DFT results

Task: estimate the r²SCAN result for Pt5GaSb (space group P4/mmm).
Answer: D(E_F) 0.15 per eV per atom

Q: What does r2SCAN+rVV10 give for orthorhombic Li2ZnI4 (lithium tetraiodozincate) (space group Pnma)?
A: The modulus of rigidity is 10.3 GPa, the modulus of elasticity is 26.1 GPa, the ν is 0.27, the volumetric mass density is 4.49 g/cc, the B is 18.5 GPa and the elastic anisotropy (universal index) is 0.28.

Task: estimate the TM result for monoclinic nickel titanium sulfide (NiTi2S4) (space group C2/m) (pressurized to 2 GPa).
Answer: DOS within ~0.2 eV of E_F 0.318 states/eV per atom

Q: What does r²SCAN give for orthorhombic strontium palladium germanide (Sr2Pd2Ge3) (space group Cmcm)?
A: The unscreened Drude ħω_p is 2.64 eV, the lowest of the three principal unscreened plasma energies is 1.75 eV, the energy of the lowest plasmon mode is 13.24 eV, the absorptance averaged over the solar spectrum in the opaque limit is 52 %, the visible light transmittance of a 10 nm film is 35 % and the spectral extent of optical hyperbolicity is 0.00 eV.

Q: What does rVV10 give for a 2D sheet of low-temperature chromic iodide (1-layer)?
A: The energy of cleavage is 0.3 J/m².

Q: What does r²SCAN give for monoclinic AgGe2Na5S7 (space group C2/c)?
A: The 46 component of the elastic stiffness tensor in Voigt notation is -2.3 GPa.

Q: What does PBEsol give for tetragonal thallium silver selenide (TlAgSe) (space group P4/nmm) (remark: doubtful: the gap is so narrow that the bands may be inverted)?
A: The average electron effective mass is 0.13 m₀.

Task: estimate the an optimally tuned hybrid result for orthorhombic neodymium terbium sulfide (NdTbS3) (space group Pnma) (remark: 4f levels left out).
Answer: calculated bandgap 1.9 eV

Q: What does r²SCAN give for the (100) surface of orthorhombic BeSiN2 (space group Pna21) (ending in BeSiN2 over BeSiN2)?
A: The surface energy σ is 2.6 J/m².

Task: estimate the r²SCAN result for tetragonal lithium barium hafnium sulfide (Li2BaHfS4) (space group I-42m).
Answer: avg. Bader vol. (Li) 4.1 Å^3, avg. Bader vol. (Ba) 26.9 Å^3, avg. Bader vol. (Hf) 14.3 Å^3 and avg. Bader vol. (S) 35.7 Å^3

Q: What does r²SCAN give for hexagonal La4OSe6V (space group P6_3mc)?
A: The upper limit of the energy barrier to polarisation reversal is 141 meV/atom, the upper limit on the depth of the polar energy well is 141 meV/atom, the ideal polarisation reversal field (upper limit) is 126 MV/cm and the energy difference ΔE (non-polar reference minus polar structure) is 141 meV/atom.

Q: What does PBEsol give for orthorhombic hafnium tin oxide (HfSnO4) (space group Pmn2_1)?
A: The lowest Γ-point phonon frequency excluding acoustic modes (imaginary reported as negative) is 87.35 1/cm, the mean high-frequency relative permittivity is 6.184 and the orientationally averaged refractive index in the long-wavelength limit is 2.487.

Q: What does r2SCAN shifted to the HSE06 gap give for inverse spinel magnesium gallium oxide (space group P4_122)?
A: The direct absorption onset at α = 1 μm⁻¹ is 4.91 eV, the calculated absorption onset relative to the band gap is 0.15 eV, the direct absorption onset at α = 10 μm⁻¹ is 5.54 eV, the α at 589 nm (direct transitions only) is 0.00 per μm and the theoretical maximum power conversion efficiency of a 0.5 μm thick solar cell from direct absorption is 0.0 %.

Q: What does r²SCAN give for orthorhombic Fe2MnGa intermetallic (space group Immm)?
A: The colour parameter L* is 77, the CIELAB a* is 0.00, the colour coordinate b* is 3 and the metric chroma C*_ab is 3.

Q: What does r²SCAN give for orthorhombic lead iridium oxide (Pb3IrO7) (space group Cmcm)?
A: The nearest-neighbour bond length d(Ir–O) is 1.96 angstrom and the nearest-neighbour bond length d(Pb–O) is 2.15 angstrom.

Q: What does r2SCAN shifted to the HSE06 gap give for monoclinic AmClO3Ti (space group C2/m)?
A: The n(0) is 2.06, the high-frequency relative permittivity is 4.26, the refractive index at 589 nm is 2.14, the long-wavelength birefringence is 0.074, the double refraction for 589 nm light is 0.126 and the Abbe coefficient is 15.

Q: What does PBEsol give for Sr5Se4Te (space group I4/m)?
A: The ΔH_f is -2.0 eV/atom.

Q: What does r²SCAN give for tetragonal magnesium cadmium oxide (MgCd4O5) (space group I-4)?
A: The k²_max (thickness-shear mode) is 19.9 %, the maximum e_31,f of a clamped film is 1.08 C m⁻² and the maximum energy harvesting figure of merit is 12.4 GPa.

Task: estimate the r²SCAN result for monoclinic As2Ca3O6 (space group P2_1/c).
Answer: ΔH_f -2.5 eV/atom

Q: What does r²SCAN give for orthorhombic ClHoO3Se (space group Pnma) (temperature: 600 K)?
A: The phonon frequency below which 50% of the heat is carried for a grain size of 100 nm is 46 1/cm and the phonon frequency below which 90% of the heat is carried for a grain size of 100 nm is 202 1/cm.

Task: estimate the r2SCAN+rVV10 result for a (110)-oriented surface of maslovite (BiPtTe) (terminated by Bi over BiPt2Te).
Answer: mean tensile surface stress (τ_11 + τ_22)/2 1.0 N/m

Q: What does r2SCAN+rVV10 shifted to the HSE06 gap give for triclinic AlGaMgSeTe3 (space group P1)?
A: The n(0) is 2.60, the high-frequency relative permittivity is 6.78, the refractive index at 589 nm is 2.85, the long-wavelength birefringence is 0.053, the double refraction for 589 nm light is 0.106 and the direct absorption onset at α = 1 μm⁻¹ is 2.67 eV.

Q: What does r²SCAN give for tetragonal Rh5AuAl4 intermetallic (space group P4/mmm)?
A: The calculated SOC-corrected band gap is 0.00 eV.

Task: estimate the r2SCAN+U result for CaMgMnCl6 (space group P42nm).
Answer: net spin moment 0.0 μB/atom

In experiments on GeO2 (P3121), the volume is 13.53 Å³/atom (diffraction).
Task: estimate the r2SCAN+D3(BJ) result for α-quartz germanium(IV) oxide.
Answer: V/N 13 A^3/atom

Task: estimate the r²SCAN result for monoclinic Ba4Sr2Ca5 intermetallic (space group C2/m).
Answer: V/N 54 A^3/atom

Q: What does r2SCAN shifted to the HSE06 gap give for cubanite (CuFe2S3) (space group Pnma)?
A: The calculated absorption onset relative to the band gap is 0.29 eV, the direct absorption onset at α = 10 μm⁻¹ is 2.23 eV, the α at 589 nm (direct transitions only) is 2.2 per μm and the theoretical maximum power conversion efficiency of a 0.5 μm thick solar cell from direct absorption is 18.0 %.

Q: What does r²SCAN give for amorphous Hf61Si39 oxide (remark: a learned potential made the glass)?
A: The total dielectric constant (electronic + ionic) is 12.276.

Task: estimate the HSE06 result for rhombohedral Be2Cd3Se2Te3 (space group R3m).
Answer: calculated bandgap 1.4 eV

Task: estimate the r2SCAN+U shifted to the HSE06 gap result for triclinic cesium copper iron fluoride (CsCuFeF6) (space group P1).
Answer: principal refractive index at 589 nm (axis inclined 57° to c) 1.51, principal refractive index at 589 nm (axis inclined 43° to c) 1.53 and n(589 nm) at 5° from the a axis 1.56

Q: What does r2SCAN+rVV10 give for tetragonal barium manganese carbide (BaMnC) (space group P4/nmm)?
A: The spectral extent of optical hyperbolicity is 0.00 eV and the average interband ε₂ between 800 and 2500 nm is 23.

Q: What does r2SCAN+rVV10 give for SrZrSb2 (space group R-3m)?
A: The modulus of rigidity is 33.0 GPa, the modulus of elasticity is 83.1 GPa, the ν is 0.26, the volumetric mass density is 5.85 g/cc, the B is 57.7 GPa and the elastic anisotropy (universal index) is 1.9.